{"formula": "Pd2Pt5Cu", "sg": "I4/mmm", "xc": "r²SCAN", "color coordinate L*": 89, "color coordinate a*": 0.00, "b*": 4, "chroma C*": 4}
{"formula": "fergusonite yttrium tantalate", "sg": "C2/c", "xc": "HSE06@PBE", "calculated band gap Eg [eV]": 5.90, "lab value": "band gap = 5.0 eV (transmittance)"}
{"formula": "Ta2Si", "sg": "P-3m1", "xc": "LDA", "density of states within about 0.2 eV of the Fermi energy [states/eV per atom]": 0.430, "mean Fermi velocity ⟨vF⟩ [10⁵ m/s]": 5.044}
{"formula": "MnCo5Ge3", "sg": "P63/mcm", "xc": "r²SCAN", "avg. Bader charge (Mn) [e]": 0.61, "avg. Bader charge (Co) [e]": -0.09, "avg. Bader charge (Ge) [e]": -0.06}
{"formula": "Mg3MnSe4", "sg": "P-43m", "xc": "r²SCAN+rVV10", "site-averaged Mn spin moment (incl. induced contributions) [Bohr magnetons]": 5}
{"formula": "Mg2AuAg", "sg": "P4/mmm", "xc": "BLYP", "density of states within about 0.4 eV of the Fermi energy [states/eV per atom]": 0.280}
{"formula": "AcZnGeH", "sg": "P3m1", "xc": "r²SCAN", "valence-band separation Ev1 − Ev2 [eV]": 0.00}
{"formula": "Ba3Bi2O8", "sg": "R-3m", "xc": "r²SCAN", "ab-plane effective electron mass [m₀]": 0.45, "me*[001] [m₀]": 0.33}
{"formula": "ordered Ba0.5Sr0.5Au2", "sg": "C2/m", "xc": "r²SCAN+D3(BJ)-ATM", "density of states within about 0.4 eV of the Fermi energy [states/eV per atom]": 0.337}
{"formula": "BaPtF", "sg": "R-3m", "xc": "r²SCAN shifted to the HSE06 gap", "real part of the refractive index at 589 nm with the electric field perpendicular to c": 5.09, "refractive index for 589 nm light polarised parallel to the c-axis": 2.39}
{"formula": "CsOsF6 (cesium hexafluoroosmate(V))", "sg": "R-3m", "case": "+0.5% [1-100] uniaxial strain", "xc": "OFR2", "maximum site-projected spin moment [Bohr magnetons]": 2.154}
{"formula": "LaMg2(111)/distrontium silicide (100)", "xc": "r²SCAN+rVV10", "remark": "this method failed a lab check: work of separation", "work of interfacial separation [J m⁻²]": 0.93}